Computed values

* ilmenite-type manganese metagermanate (R-3): DFT (LDA) maximum local spin moment 4.686 μB [experiment: ordered moment 4.6 μB (for Mn, 4.2 K, time-of-flight neutron powder diffraction)]
* Ti3B2S2 (P-6m2): DFT-PBE shear modulus of elasticity 151 GPa, E 354 GPa
* cubic perovskite lanthanum aluminate, (111)-plane biaxial strain: +2%, cell clamped out of plane: HSE03 calculated smallest direct gap 4.595 eV [experiment: unstrained LaAlO3 (R-3c): band gap 5.6 eV (single crystal, optical measurement)]
* Rb2MgW2O8 (C2/m): DFT-r2SCAN net spin moment 0.00 μ_B/atom
* Li4CaP2 (R-3m): DFT-HSE06 calculated smallest direct band-gap energy Eg,dir 2.79 eV
* MgO (Fm-3m), +2% biaxial strain in the (111) plane: DFT-PBEsol calculated energy band gap 4.20 eV [experiment: unstrained MgO (Fm-3m): band gap 7.77 eV (reflectance)]
* −1% strained Pd3Zn/Rh(111) surface at 285 °C: PBE minimum exchange energy with the second layer 0.41 eV, adsorption energy (ΔE_ads) for CO -1.53 eV, frequency of the M–CO stretching mode for atop-bound CO 435 cm^-1, wavenumber of the C–O stretching vibration of CO adsorbed atop 2056 cm^-1
* Sc2BeB2C (P-6m2): DFT-r2SCAN volumetric mass density 3.63 g/cc, E_compound − E_competing phases 5 meV per atom, cohesive energy (E_coh) 6.03 eV/atom, density of states at the Fermi level 0.32 per eV per atom
* Al2NbRu3 (P4/mmm): DFT-PBEsol V/N 14.0 Å^3/atom
* AcCrS3 (Imma): DFT-HSE06 calculated smallest direct band-gap energy Eg,dir 1.48 eV
* Tb3V2B10 (P6/mmm): DFT-PBE volumetric mass density 7.44 g/cc, E_compound − E_competing phases 54 meV per atom, density of states at the Fermi level 0.20 per eV per atom
* Mn3Co6Ge2As (I4/mmm): DFT-r2SCAN calculated energy band gap 0.00 eV
* AlBN2 (P-4m2): DFT-PBEsol V/N 8.0 Å^3/atom
* LiCd2P2 (I4/mmm): DFT-PBE lowest ω_opt(Γ) (< 0 if imaginary) -142.6 cm^-1
* LaAgBi2 (P4/nmm): PBEsol with the coupling to phonons electronic heat capacity coefficient γel 5.09 mJ/(mol K²)
* Th2SeS5 (Pm), freestanding sheet, 2-layer-thick film: r2SCAN+rVV10 cleavage energy 0.27 J/m²